Simulation summary

Crystal, Space group, System, Theory, Remark, Result, measured
GdNi2O4, Fd-3m, -, r2SCAN meta-GGA, -, magnetic moment 1.43 μB/atom, -
Pd6Cu2Zn, "C2/m, monoclinic", -, r2SCAN meta-GGA, -, absorption of a small sphere in water (400 to 700 nm) 18 μm²/μm³; absorption of a small sphere in water (700 to 1350 nm) 3.7 μm²/μm³, -
VF5, "P4/n, tetragonal", at a pressure of 3 GPa, SevenNet-l3i5+D3(BJ) (machine-learned potential), doubtful: it relaxed to a cell whose proportions differ from the given one's by over 8%, lowest optical phonon at the zone centre (negative if imaginary) 104.4 cm⁻¹, -
CaCuFeGe2, "I-4m2, tetragonal", +2.4% equibiaxial strain in (001), r2SCAN meta-GGA, not the ground state, "density of states within about 0.2 eV of the Fermi level 0.416 states/eV per atom; spin polarisation near the Fermi level -22.48 %; largest spin moment on one atom 2.750 μB; energy relative to the unstrained cell 4.337 meV/atom; mean in-plane stress, positive in tension 2.402 GPa", -
MgCrRh4In2, "P4/mmm, tetragonal", -, r2SCAN meta-GGA, -, "electrons per atom (filled shells, Cr 3d) 4.7; band centre from the Fermi level (filled shells, Cr 3d) -2.03 eV; electrons per atom (filled shells, Rh 4d) 8.5; band centre from the Fermi level (filled shells, Rh 4d) -2.41 eV; electrons per atom (filled shells, In 5s) 1.2; band centre from the Fermi level (filled shells, In 5s) -6.48 eV", -
SrLaMn2O6, Imm2, -, HSE06 hybrid DFT, -, computed gap of one spin 4.20 eV, -
BiPtSbO6, "P-31c, trigonal", electrons in the conduction band, r²SCAN + spin-orbit coupling, -, highest power factor over relaxation time (300 K) 20 ×10¹⁰ W/(m K² s); highest power factor over relaxation time (600 K) 35 ×10¹⁰ W/(m K² s); highest power factor over relaxation time (900 K) 41 ×10¹⁰ W/(m K² s), -
Th5Sb4As, R-3m, -, r²SCAN+rVV10, -, colour CIELAB (L*) 61; colour CIELAB (a*) -1; colour CIELAB (b*) -11; colour CIELAB (C*) 11, -
Fr4CdBi2, "R-3m, rhombohedral", -, r²SCAN+rVV10, -, energy above hull 0.0 meV/atom; density 5.79 g/cm³; formation energy with spin-orbit coupling -0.467 eV/atom, -
Hg2BeTe3, Cmc21, -, GW (G0W0 from r²SCAN), -, computed least direct gap 1.35 eV; quasiparticle weight at valence top 0.76; quasiparticle weight at conduction bottom 0.78; computed band gap with spin-orbit coupling 1.10 eV; computed least direct gap with spin-orbit coupling 1.10 eV, -
CaTe3O8, C2/c, Ca vacancy, r²SCAN with HSE06 band edges, further charges may be stable, transition level above valence band (+2/-2) 0.84 eV; transition level below conduction band (+2/-2) 2.86 eV, -
Os2OBr8, "C2/m, monoclinic", 189Os Mössbauer parameters, r²SCAN+rVV10, -, isomer shift against a source of ¹⁸⁹Ir (Os) 0.28 mm/s, -
NbNi2TeSe, Pnma, -, r²SCAN+rVV10, -, interband ε2 (0.5 eV) 11; interband ε2 (0.75 eV) 16; interband ε2 (1 eV) 17; interband ε2 (1.25 eV) 25; interband ε2 (1.5 eV) 24; interband ε2 (2 eV) 17, -
ordered MgSn0.5Si0.5P2, "I-4, tetragonal", As substituting for Si, HSE06 hybrid DFT, -, transition level above valence band (+1/0) 1.70 eV; transition level below conduction band (+1/0) 0.64 eV; transition level above valence band (0/-1) 2.08 eV; transition level below conduction band (0/-1) 0.26 eV, -
ordered Hg0.5Zn0.5Se0.5S0.5, "R3m, rhombohedral", -, HSE06+D3, -, formation energy -0.55 eV/atom, -
HfCl4, "P2/c, monoclinic", +2% equibiaxial strain in (001), rVV10, -, volume 27.5 Å³/atom, unstrained HfCl4 (P2/c): volume 27.35 Å³/atom (diffraction)